Calculated properties

Compound; Space group; Case; Method; Remark; Result; experiment
GdCrOSe2; C2/m; -; r²SCAN; -; worst-axis ρ0λ 501 ×10⁻¹⁶ Ω m²; -
MnSO4; Cmcm; +1.5% shear strain between [010] and [100]; r²SCAN; -; electron effective mass 1.66 m0; -
beta-F2Kr; P42/mnm, no. 136; pressurized to 4 GPa; rVV10; -; electron effective mass 0.78 m0; -
BBi2Sc6; Fm-3m, no. 225; -; r²SCAN; -; DOS at EF with SOC 0.64 per eV per atom; -
Rb3AcBi2S6; C2/m; -; r²SCAN+rVV10; -; "DOS effective mass md* of the conduction band 1.1 m0; conduction band effective density of states Nc at 300 K 3.1e+19 cm^-3; gap to the next-higher conduction band 0.76 eV; hole mass 2.5 m0; m*_DOS,h 4.9 m0; Nv at 300 K 2.7e+20 cm^-3"; -
In4N2PSb; Pm, no. 6; -; HSE; without LO-TO splitting; maximum zone-center phonon frequency (no LO-TO splitting) 510 cm^-1; -
CaSn2; P21/m, no. 11; -; GGA-PBEsol; -; cell volume per atom 26.6 Å3/atom; -
Ca2P3Pd4; I-4m2, no. 119; -; r²SCAN; -; "average Bader volume of Ca 13.1 Å³; average Bader volume of Pd 20.1 Å³; average Bader volume of P 18.2 Å³"; -
RhPt2Zn8; Immm; -; r²SCAN; -; cell volume per atom 14.4 Å3/atom; -
Cl2Cs3F6Re; C2/m, no. 12; -; HSE; -; calculated Eg 2.00 eV; -
Mg2SrY; P4/mmm, no. 123; -; r²SCAN; -; "N_4d(EF) of Sr in states/(eV·Sr atom) 0.81; N_4d(EF) of Y in states/(eV·Y atom) 1.27"; -
NaCl(100)/GeSe(001) interface, coincidence cell 3; -; -; r²SCAN+rVV10 with HSE06 band edges; -; "valence band offset (film relative to the substrate) -2.81 eV; conduction band offset (film relative to the substrate) 2.55 eV"; -
LiBH4; Pnma; -; r²SCAN; -; bulk modulus 15 GPa; bulk modulus = 14.5 GPa
In3S4Se2Y3; P1, no. 1; -; HSE; -; calculated Eg 1.24 eV; -
Cs2OsP2; Ibam, no. 72; -; r²SCAN+rVV10; -; average imaginary part of the interband relative permittivity (800–2500 nm) 1.7; -
α-VIr; Cmmm; (110) surface; r²SCAN; -; electron work function 4.57 eV; -
BaMo2O12P2; P21/c, no. 14; -; r²SCAN; -; total (electronic + ionic) dielectric constant 11.3; -
MgP2Sn; I-42d, no. 122; 119Sn Mössbauer resonance; r²SCAN; -; "Sn IS vs. CaSnO3 or SnO2 1.58 mm/s; Sn Mössbauer ΔEQ -0.01 mm/s; tin electric field gradient (Vzz) 0.125 ×10²¹ V/m²; tin electric field gradient (EFG) asymmetry parameter 0.00"; -
Ag2Ca2Ge2Sr; R-3m, no. 166; -; r²SCAN; -; worst-axis ρ0λ 152 ×10⁻¹⁶ Ω m²; -
Ag6F8Pd; P-31m, no. 162; -; r²SCAN; -; "silver electric field gradient (Vzz) 5.19 ×10²¹ V/m²; silver electric field gradient (EFG) asymmetry parameter 0.04"; -
CoGeRh2; I4/mmm, no. 139; -; vdW-DF2; -; E_form -0.10 eV atom⁻¹; -
Sb4ScY3; P2/c, no. 13; -; r²SCAN+rVV10; -; "shortest Sc–Sb distance 2.99 Å; shortest Y–Sb distance 3.05 Å"; -
Na2CuSiS2Se2; Fmm2; -; r²SCAN; -; lowest zone-center optical phonon frequency (negative if imaginary) 77.48 cm^-1; -
FePd2Pt; P21/m; -; r²SCAN; -; "iron electric field gradient (Vzz) 2.48 ×10²¹ V/m²; iron electric field gradient (EFG) asymmetry parameter 0.38"; -